Calculated properties

1. β-ZrMo₂O₈(001)/rhombohedral Ba₂NF(101̄4) interface: r2SCAN+rVV10 work of separation 1.73 J/m², shortest distance across 1.77 Å, interface dipole 3.28 eV
2. LiMoNaSe₄ (No. 82): DFT-PBEsol lowest optical phonon at the zone centre (negative if imaginary) -27.70 cm⁻¹, mean electronic relative permittivity 4.933, long-wavelength refractive index (mean over directions) 2.221
3. CaGe₂MgNi (No. 119): DFT (r2SCAN) mean Bader charge (Ca) 1.39 e, mean Bader charge (Mg) 1.57 e, mean Bader charge (Ni) -0.46 e, mean Bader charge (Ge) -1.25 e
4. BaH₂O₄Sn₂ (No. 11), S_O, 2e (0.79, 0.25, 0.71), μi from equilibrium with the host's decomposition phases: r2SCAN+rVV10 with HSE06 band edges (remark: further charges may be stable) formation energy with Fermi level in mid gap 0.78 eV
5. Mg6PdSn (P4/mmm): DFT (r2SCAN) reflectance (450 nm) 73 %, reflectance (550 nm) 70 %, reflectance (633 nm) 75 %, reflectance (650 nm) 75 %
6. NbS on AlN(000-1): DFT (r2SCAN) interface energy 1.24 J/m²
7. TiTa3Ir4 (P4/mmm): DFT (r2SCAN) states at the Fermi level 0.67 per eV per atom
8. wurtzite BeTe (No. 186): DFT (r2SCAN) gap slope with pressure -29.6 meV/GPa, calculated gap slope with log volume 1.74 eV, calculated least direct gap slope with log volume -2.36 eV, hydrostatic bulk modulus 58.9 GPa [expt.: BeTe (zinc blende (B3), F-43m): bulk modulus 66.8 GPa (powder, 300 K)]
9. ErMgSn (No. 139): DFT (r2SCAN) colour CIELAB (L*) 74, colour CIELAB (a*) -3, colour CIELAB (b*) 2, colour CIELAB (C*) 4
10. CuAu-ordered AlCuS₂: DFT (r2SCAN) electronic permittivity 5.94, ionic permittivity 2.07, refractive index 2.44, birefringence 0.077, reflectance below the gap 0.175, electronic polarisability 10.9 Å³ per formula unit [expt.: AlCuS2 (chalcopyrite, I-42d): refractive index 2.4]
11. cubic TiW(100) [bcc (100)]/orthorhombic Ca₂Sn(100) interface: r2SCAN+rVV10 shortest distance across 2.72 Å, interface dipole 1.92 eV
12. Al2SbP (I-42d): r2SCAN+rVV10 density 3.53 g/cm³, energy above competing phases 37 meV/atom, cohesive energy 3.91 eV/atom
13. antiperovskite Ca₃OSn, inner-shell 2p electrons of Ca atoms, reference: calcium, in space group 225: DFT (r2SCAN) binding energy from the valence band top 346.06 eV, binding energy shift -0.14 eV, initial state part of the shift -0.86 eV, screening part of the shift 0.72 eV
14. Cu₅RuZn₆ (No. 71): DFT (r2SCAN) resistivity times mean free path along worst axis 20.1 ×10⁻¹⁶ Ω m²
15. Cs₂NiTaTe₄ (No. 15): hybrid DFT (HSE06) calculated band gap 1.98 eV
16. Sc3CuRh2Ga3 (P-62m): DFT-PBEsol density of states within about 0.2 eV of the Fermi level 0.626 states/eV per atom
17. KNd2Co2Si2 (I4/mmm): r2SCAN+rVV10 formation energy -0.49 eV per atom
18. SbTiY (No. 139): DFT (r2SCAN) mean spins with what they induce (Ti) 1.84 μB
19. C₂Sc₂Ta (No. 164): phonons alone in PBEsol, at 300 K, with spin-orbit coupling phonon-limited resistivity at 300 K, with spin-orbit coupling 15.76 μΩ cm, mean free path of electrons at 300 K, with spin-orbit coupling 10.6 nm
20. Ge₂InPd₇ (No. 139): DFT (r2SCAN) interband ε2 (3 eV) 10, interband ε2 (5 eV) 5.6
21. CoFeGaSi (No. 216): DFT (r2SCAN) states at the Fermi level per eV per atom of its element (Fe 3d) 0.32, states at the Fermi level per eV per atom of its element (Co 3d) 0.28, states at the Fermi level per eV per atom of its element (Ga 4s) 0.004, states at the Fermi level per eV per atom of its element (Ga 4p) 0.076, states at the Fermi level per eV per atom of its element (Si 3p) 0.071
22. BiCuOSe₂Sr (No. 11): r2SCAN with spin–orbit coupling (remark: The undoped crystal's own electrons and holes change the coefficient by 10 μV/K or more up to 10¹⁸ per cm³ at 600 K and up to 10¹⁹ at 900 K, and the second set's often at heavier doping and lower temperature too. Those values, of which some even have their sign reversed, hang on the gap, and on giving electrons and holes the same relaxation time. r2SCAN usually makes a gap too narrow. HSE06 gives these bands a gap of 1.40 eV) undoped Seebeck coefficient (600 K) -458 μV/K, undoped Seebeck coefficient (900 K) -301 μV/K
23. Sc2O2S (P63/mmc): GW (G0W0 from r2SCAN) calculated band gap 3.87 eV
24. GeKRbS₃ (No. 12): r2SCAN+rVV10 shifted to the HSE06 gap onset of direct absorption at 1 per μm 3.66 eV, calculated onset above band gap 0.37 eV, onset of direct absorption at 10 per μm 4.41 eV, direct absorption at 589 nm 0.00 per μm, efficiency of an ideal solar cell 0.5 μm thick by direct absorption 0.6 %
25. ordered MgSe₀.₅Te₀.₅ (No. 160), -3.6% isotropic strain within the (0001) plane: DFT-PBEsol lowest optical phonon at the zone centre (negative if imaginary) 37.27 cm⁻¹
26. O₄SiZn₂ phase III, +1% isotropic strain within the (010) plane: DFT (r2SCAN) longest distance from O to its first shell of neighbours 1.635 Å, strain normal to the (010) plane -0.950 %
27. La₆N₅O (No. 12): DFT (r2SCAN) states at the Fermi level per eV per atom of its element (La 5d) 0.27, states at the Fermi level per eV per atom of its element (La 4f) 0.029, states at the Fermi level per eV per atom of its element (O 2p) 0.019, states at the Fermi level per eV per atom of its element (N 2p) 0.037
28. GdPt₃ (No. 221): DFT (r2SCAN) volume 17.5 Å³ per atom [expt.: volume 17.12 Å³/atom (diffraction)]
29. Al2VSe2S2 (P-3m1): r2SCAN+rVV10 net magnetic moment 0.00 μB per atom
30. TaWMn4 (F-43m): DFT (r2SCAN) formation energy 0.05 eV per atom
31. corundum (Al₂O₃), Si_Al-Zn_Al complex: DFT (r2SCAN) (remark: some electrons of Si_Al–Zn_Al(-4) may be the host's own; Si_Al–Zn_Al(-4) may not be converged) metastable transition level above valence band (-3/-4) 7.45 eV
32. P-3m1 HfSe2(0001) on Cmcm BaZnOS(010): r2SCAN+rVV10 with HSE06 band edges valence offset (film less substrate) 0.427 eV, conduction offset (film less substrate) -1.95 eV